Q: What does r²SCAN+rVV10 give for AlLiGeTe4 in I-4?
A: The density is 4.72 g/cm³, the energy above competing phases is 17 meV/atom and the cohesive energy is 3.25 eV/atom.

Q: What does r²SCAN+rVV10 give for Cu2Ca2Sr in Cmc21?
A: The states at the Fermi level is 0.62 per eV per atom.

Q: What does LDA give for the (0 0 1) surface plane of alpha-HgNa (5.1 Å thick layer) (remark: doubtful: it includes the strain energy of another functional's geometry)?
A: The surface energy is 0.4 J/m².

Q: What does PET-MAD-S 1.6 (machine-learned potential) give for YTaSb in P4/nmm (remark: without LO-TO splitting)?
A: The top optical phonon is 195 cm⁻¹.

Task: estimate the r²SCAN + spin-orbit coupling result for Fe3Ta2Hf in P4/mmm.
Answer: magnetic anisotropy constant 8.07 MJ/m³, magnetic anisotropy energy 1.5 meV per magnetic atom and spin magnetisation 0.17 T

Q: What does r²SCAN+rVV10 give for rhenium (0001) deposited on Si-terminated lanthanum oxyorthosilicate (010)?
A: The spacing is 2.10 Å.

Q: What does r²SCAN+rVV10 give for NpY2Tl3S6 in C2/m?
A: The volume is 26 Å³ per atom.

Task: estimate the r²SCAN with HSE06 band edges result for interstitial Ge in Ca2GeO4 in Pnma (remark: further charges may be stable).
Answer: unpaired electrons (charge +4) 0.00, unpaired electrons (charge +2) 0.00, unpaired electrons (charge +1) 1 and unpaired electrons (charge 0) 0.00

Task: estimate the r2SCAN result for Pt5CoAs in P4/mmm.
Answer: electrons per atom (filled shells, Co 3d) 7.5, band centre from the Fermi level (filled shells, Co 3d) -2.91 eV, electrons per atom (filled shells, Pt 5d) 9.0, band centre from the Fermi level (filled shells, Pt 5d) -3.39 eV, electrons per atom (filled shells, As 4s) 1.6 and band centre from the Fermi level (filled shells, As 4s) -12.67 eV

Q: What does r²SCAN+rVV10 give for Al2Ba2S5 in C2/c?
A: The electron mass (at 15° from the normal to the ab plane) is 0.65 m_e, the electron mass (at 15° from a) is 0.87 m_e and the electron mass (along b) is 0.91 m_e.

Q: What does r²SCAN+rVV10 give for C2H6BF4N5 in P-1?
A: The field gradient Vzz (B) is -0.09 ×10²¹ V/m², the field gradient's asymmetry (B) is 0.82, the quadrupole coupling size (B) is 0.089 MHz and the highest NQR line (B) is 0.049 MHz.

Task: estimate the r2SCAN result for AgF3 in Im-3.
Answer: mean Bader charge (Ag) 1.65 e and mean Bader charge (F) -0.55 e

Q: What does B1WC give for Ga6N5P in R3?
A: The theoretical band gap is 2.2 eV.

Q: What does r²SCAN + spin-orbit coupling give for CsAg3Se2 in C2/m (remark: The undoped crystal's own electrons and holes change the coefficient by 10 μV/K or more up to 10¹⁸ per cm³ at 600 K and up to 10¹⁹ at 900 K, and the second set's often at heavier doping and lower temperature too. Those values, of which some even have their sign reversed, hang on the gap, and on giving electrons and holes the same relaxation time. r2SCAN usually makes a gap too narrow. HSE06 gives these bands a gap of 0.94 eV)?
A: The undoped conductivity over relaxation time (third, 300 K) is 0.00011 ×10¹⁸ per Ω m s, the undoped conductivity over relaxation time (third, 600 K) is 0.035 ×10¹⁸ per Ω m s and the undoped conductivity over relaxation time (third, 900 K) is 0.30 ×10¹⁸ per Ω m s.

Q: What does HSE06+BSE give for C3H5NS2 in P-1?
A: The binding energy of the lowest direct exciton is 1.860 eV and the energy of the lowest bright exciton is 3.125 eV.

Q: What does HSE06 give for a neutral S-site vacancy (V_S) (next to 6 Y) in ScY4S5 in I4/mmm (cell size N_atoms = 50)?
A: The density of states within about 0.4 eV of the Fermi level is 0.409 states/eV per atom.

Task: estimate the PET-OMAD-S (machine-learned potential) result for MgCdBeZnS4 in I-4.
Answer: bulk modulus 70 GPa

Q: What does PET-OMat-S (machine-learned potential) give for Cu5In in C2/m (+3% biaxial strain in the (001) plane, other dimensions held)?
A: The energy relative to the unstrained cell is 18.20 meV/atom and the mean in-plane stress, positive in tension is 6.606 GPa.

Task: estimate the r2SCAN result for BiP4O12 in C2/c.
Answer: electrons per atom (filled shells, Bi 6s) 1.7, band centre from the valence band top (filled shells, Bi 6s) -7.80 eV, electrons per atom (filled shells, Bi 6p) 1.1, band centre from the valence band top (filled shells, Bi 6p) -5.29 eV, electrons per atom (filled shells, P 3p) 1.1 and band centre from the valence band top (filled shells, P 3p) -5.91 eV

Q: What does r²SCAN+rVV10 give for C10H8CuN10 in P21/c?
A: The site moments (Cu) is 0.68 μB.

Task: estimate the r²SCAN+rVV10 result for Sb substituting for Se (Sb_Se) in plumboselite (Pb3SeO5) (substituted fraction x = 1/4).
Answer: substitution energy 0.3 eV

Task: estimate the DD-RSH-CAM with spin-orbit coupling result for AlGaCu2Te4 in I-4.
Answer: theoretical band gap 1.7 eV
Experimentally, AlGaCu2Te4 (alloy, I-42d) has a band gap of 1.45 eV (nanostructure).

Q: What does r²SCAN with HSE06 band edges give for antisite Sc on the Y sublattice (Sc_Y) in ScYO3 in P63cm (Wyckoff site 4b, x = 1/3, y = 2/3, z = 0.04)?
A: The transition level above valence band (+1/0) is 0.66 eV and the transition level below conduction band (+1/0) is 4.22 eV.

Task: estimate the r2SCAN result for Sc3IrCu2Al3 in P-62m.
Answer: absorption of a small sphere in water (400 to 700 nm) 20 μm²/μm³ and absorption of a small sphere in water (700 to 1350 nm) 7.9 μm²/μm³

Task: estimate the r2SCAN result for InTlK2Cl8 in I-4 (at 3 gigapascals).
Answer: lowest optical phonon at the zone centre (negative if imaginary) 39.67 cm⁻¹, mean electronic relative permittivity 3.030, long-wavelength refractive index (mean over directions) 1.741 and birefringence (extraordinary less ordinary index) -0.012

Task: estimate the r²SCAN+SOC result for Sn3NiBa in I4mm ((001) biaxial strain, ε∥ = +2%, ε⊥ = 0).
Answer: density of states within about 0.2 eV of the Fermi level 0.391 states/eV per atom, energy relative to the unstrained cell 9.152 meV/atom and mean in-plane stress, positive in tension 2.637 GPa

Q: What does PET-OMat-S (machine-learned potential) give for Hg2Cd2SSe2Te in Amm2?
A: The volume is 31 Å³ per atom.

Task: estimate the r²SCAN+rVV10 result for RbCuCrTe2Se in P21/m.
Answer: nearest neighbours (Cu–Se) 2.44 Å, nearest neighbours (Cr–Se) 2.53 Å, nearest neighbours (Cu–Te) 2.56 Å, nearest neighbours (Cr–Te) 2.74 Å and nearest neighbours (Rb–Se) 3.41 Å

Q: What does r²SCAN+U give for VIn2O5 in Pna21?
A: The percent change of axes for 1 percent of volume (a) is 0.43, the percent change of axes for 1 percent of volume (b) is 0.38 and the percent change of axes for 1 percent of volume (c) is 0.19.

Task: estimate the r2SCAN result for PbAg2O2 in C2/c (T/K = 300).
Answer: median free path (heat carriers) 12 nm, median speed (heat carriers) 1.3 km/s and median lifetime (heat carriers) 9.7 ps

Task: estimate the r²SCAN+rVV10 result for amorphous Ge36As28Te26S10 (remark: a learned potential made the glass).
Answer: harmonic heat capacity (100 K) 0.207 J/(g K), harmonic heat capacity (150 K) 0.247 J/(g K), harmonic heat capacity (200 K) 0.267 J/(g K), harmonic heat capacity (250 K) 0.277 J/(g K), harmonic heat capacity (300 K) 0.283 J/(g K) and harmonic heat capacity (400 K) 0.290 J/(g K)

Task: estimate the r²SCAN+rVV10 result for TbTe3 in Cmcm.
Answer: unscreened plasma energy of free electrons 5.94 eV, least unscreened plasma energy over polarisations 0.63 eV, lowest plasmon 16.66 eV, plasmonic quality −ε1/ε2 at 633 nm 1.1 and sunlight absorbed by an opaque piece 42 %